Calculations on scandium rhodium indium silicide (Sc₂Rh₅InSi₂) (P4/mbm, tetragonal) with r²SCAN yield an intraband plasma frequency of 3.36 eV, a root-mean-square Fermi velocity of 4.21 ×10⁵ m/s, a ρλ of 21.3 ×10⁻¹⁶ Ω m², a lowest Drude plasma frequency of 1.52 eV, a largest principal plasma frequency of 5.41 eV and an electrical resistivity times electron mean free path (ρ·λ) for transport along the best axis of 8.69 ×10⁻¹⁶ Ω m².
Calculations on RbMnCmWO₆ (P2₁, monoclinic) with r2SCAN+U yield a ΔE_hull of 12 meV per atom, a mass density of 7.74 g cm⁻³ and a net magnetisation of 2 μB per formula unit.
With r2SCAN+rVV10 with HSE06 band edges, we obtain for α-BiNbO₄(010)/cubic BeSe(110) a ΔE_v (BiNbO₄ relative to BeSe) of 0.124 eV and a ΔE_c (BiNbO₄ relative to BeSe) of 0.929 eV.
With r²SCAN, we obtain for GeSeS (I2₁2₁2₁, orthorhombic) an average volume per atom of 26 Å^3/atom.
With r²SCAN, we obtain for cesium potassium thallium fluoride (Cs₂KTl₃F₆) (C2/m, monoclinic) an electron effective mass m_n* (density of states) of 2.3 m0, a N_C (300 K) of 8.7e+19 cm⁻³, an energy difference between the first and second conduction bands of 0.64 eV, a m_h* of 5.2 m0, a m_dh* of 9.6 m0 and an effective DOS N_v (T = 300 K) of 7.4e+20 cm⁻³.
With r2SCAN+rVV10, we obtain for C8H10MnN12 (P-1) a C24 of -2.1 GPa, a C25 of 0.3 GPa, a C26 of -3.8 GPa, a C34 of 9.7 GPa, a C35 of -9.4 GPa and a C36 of -5.7 GPa.
With r2SCAN with hybrid band edges, we obtain for the Si–a-InTaO₄ interface (remark: a learned potential made the glass; this method failed its lab check) a conduction band discontinuity (InTaO₄ minus Si) of 0.303 eV and a valence band discontinuity (barrier for holes from Si into InTaO₄) of 3.295 eV.
With r²SCAN, we obtain for D023 MnPd₃ (I4/mmm, tetragonal) an average volume per atom of 15 Å^3/atom. When it is measured, the volume is 14.83 Å³/atom (diffraction).
With r²SCAN, we obtain for monoclinic TaS3 (P21/m) an absolute reflectance anisotropy between polarizations at 633 nm of 18 points.
With r²SCAN, we obtain for manganese rhodium arsenide (MnRhAs₂) (Pmn2₁, orthorhombic) a Mn 3d partial density of states at the Fermi level per eV per Mn atom of 0.34, a Rh 4d partial density of states at the Fermi level per eV per Rh atom of 0.47, an As 4s partial density of states at the Fermi level per eV per As atom of 0.051 and an As 4p partial density of states at the Fermi level per eV per As atom of 0.27.
With r2SCAN+DMFT at 600 K with a fixed double counting, we obtain for the Nd-Re-Fe compound NdRe₂Fe₁₀ (Immm, orthorhombic) a sensitivity of the electrical resistivity to a factor-of-ten decrease in the assumed scattering rate of 8 % and an electronic thermal conductivity κ_e in the paramagnetic state at 600 K from DMFT of 15.3 W m⁻¹ K⁻¹.
With r2SCAN + SOC, we obtain for mobile holes (h⁺) in Cu₂MgSiTe₃S (Cm, monoclinic) (remark: The undoped crystal's own electrons and holes change the coefficient by 10 μV/K or more up to 10¹⁸ per cm³ at 900 K, and the second set's often at heavier doping and lower temperature too. Those values hang on the gap, and on giving electrons and holes the same relaxation time. r2SCAN usually makes a gap too narrow. HSE06 gives these bands a gap of 1.62 eV) a peak τ-scaled power factor σS²/τ at 300 K of 11 ×10¹⁰ W/(m K² s), a peak τ-scaled power factor σS²/τ at 600 K of 37 ×10¹⁰ W/(m K² s) and a peak τ-scaled power factor σS²/τ at 900 K of 59 ×10¹⁰ W/(m K² s).
Calculations on C10H6Cl3NO2S (P-1) with r2SCAN+rVV10 yield a number of 2p electrons per carbon atom in filled states of 2.5, an occupied C 2p band center relative to the valence band maximum of -5.74 eV, a number of 1s electrons per hydrogen atom in filled states of 0.7, an occupied H 1s band center relative to the valence band maximum of -5.63 eV, a number of 2p electrons per oxygen atom in filled states of 4.4 and an occupied O 2p band center relative to the valence band maximum of -4.53 eV.
With HISS+SOC, we obtain for HfZr3Se8 (R-3m) a m_e* of 0.41 m0.
Calculations on Ge5Te4Se (I4/mmm) with r2SCAN+rVV10 yield a percent change in lattice parameter a per 1% change in volume of 0.33 and a percent change in lattice parameter c per 1% change in volume of 0.35.
Calculations on VMo₃S₇Se (P3m1, trigonal) (on the lattice of TaMo3S7Se) with rVV10 yield a density of electronic states g(E) within roughly 0.4 eV on either side of the Fermi level of 0.147 states/eV per atom, a near-E_F spin polarization of -38.84 % and a maximum spin magnetic moment on a single atom of 0.810 Bohr magnetons.
Calculations on the Ti-Cu-Zn-Al compound TiCu₄ZnAl₂ (P4/mmm, tetragonal) with r²SCAN yield a D(E_F) of 0.39 per eV per atom.
With r²SCAN, we obtain for strontium copper oxide (SrCuO₂) (Cmcm, orthorhombic) a T_ord (mean field) of 480 K, a Weiss constant θ of -369 K and a magnon energy bandwidth of 472 meV.
With r2SCAN+U, we obtain for barium tin vanadium fluoride (BaSn₂VF₈) (P-1, triclinic) a Ba rms displacement from equilibrium along a, ⟨u_a²⟩^(1/2), at 298 K of 0.152 angstrom, an rms displacement of Ba along the b axis at 298 K of 0.117 angstrom, a root-mean-square displacement of barium along the c axis at 298 K of 0.103 angstrom, a Sn rms displacement from equilibrium along a, ⟨u_a²⟩^(1/2), at 298 K of 0.115 angstrom, an rms displacement of Sn along the b axis at 298 K of 0.111 angstrom and a root-mean-square displacement of tin along the c axis at 298 K of 0.111 angstrom.
With r²SCAN, we obtain for the Sr-La-Mg-In compound SrLaMgIn (P4mm, tetragonal) an interband ε_2 at 0.5 eV of 62, an interband ε_2 at 0.75 eV of 48, an interband ε_2 at 1 eV of 33, an interband ε_2 at 1.25 eV of 27, an interband ε_2 at 1.5 eV of 23 and an interband ε_2 at 2 eV of 16.
With the bands' velocities (r2SCAN, with PBEsol's spin-orbit correction), we obtain for the La-Pt-Ga compound LaPtGa₃ (I4mm, tetragonal) an unscreened plasma frequency (r2SCAN, spin-orbit corrected where applicable) of 4.53 eV.
Calculations on yttrium nickel aluminum germanide (Y₂NiAl₄Ge₂) (I4/mmm, tetragonal) (-2.4% biaxial strain in the (110) plane) with PET-OMat-S (machine-learned potential) yield an energy relative to the unstrained structure of 14.30 meV per atom and a ⟨σ_∥⟩ (tension positive) of -5.367 GPa.
With r2SCAN+rVV10, we obtain for potassium yttrium uranium sulfide (K₃Y₃US₈) (R-3m, rhombohedral) an average volume per atom of 27 Å^3/atom.
With r2SCAN shifted to the HSE06 gap, we obtain for KSi₂P₃ (C2/c, monoclinic) a computed onset–gap separation (E_onset − E_gap) of 0.81 eV, an energy at which direct absorption first reaches 10 per micrometre of 2.89 eV, an absorption coefficient at 589 nm from direct transitions of 0.14 per μm and an ideal solar cell efficiency η (thickness L = 0.5 μm, direct absorption) of 10.3 %.
With r²SCAN, we obtain for Ba3RhAg2 (Pnma) a formation energy of -0.2 eV/atom.
Calculations on MgIn2Te4 (P-42m) with r2SCAN+rVV10 (remark: without LO-TO splitting) yield a highest phonon wavenumber at q = 0 (without LO–TO splitting) of 266 cm-1.
Calculations on pyrochlore silver antimonate with HSE yield a computed minimum direct band gap of 2.12 eV, a computed band gap with SOC of 2.00 eV and a computed lowest direct bandgap including spin-orbit interaction of 2.00 eV. Experiment gives it a band gap of 2.3 eV (powder, spectroscopic ellipsometry) and an optical gap of 2.3 eV (at room temperature, by spectroscopic ellipsometry, on a polished pressed pellet).
Calculations on barium iridium germanide (BaIr₂Ge₂) (Fddd, orthorhombic) with r²SCAN yield an average interband dielectric loss factor ε″ over the 800–2500 nm band of 23.
Calculations on ZnHg₃S₂Te₂ (R3m, rhombohedral) (on the lattice of CdHg3S2Te2) with PET-MAD-S 1.6 (machine-learned potential) (remark: without LO-TO splitting) yield a highest phonon wavenumber at q = 0 (without LO–TO splitting) of 252 cm-1.
Calculations on the Ru_In defect in CuAu-ordered copper indium sulfide (P-4m2, tetragonal) (1 in 8) with PET-OMat-S+D3(BJ) (machine-learned potential) yield a ΔE_sub of 2.0 eV.
With r²SCAN, we obtain for the dilute Hf_Ni defect in Ni₂B (dinickel boride) (I4/mcm, tetragonal) (remark: with a chemical potential of -0.31 eV for the replaced atom) a heat of solution ΔH_sol from the pure element of 0.00 eV.
With HSE, we obtain for C₁₆H₂₀Mo₆N₆O₂₂Zn (P-1, triclinic) a computed minimum direct band gap of 3.60 eV and a computed band gap with SOC of 3.59 eV.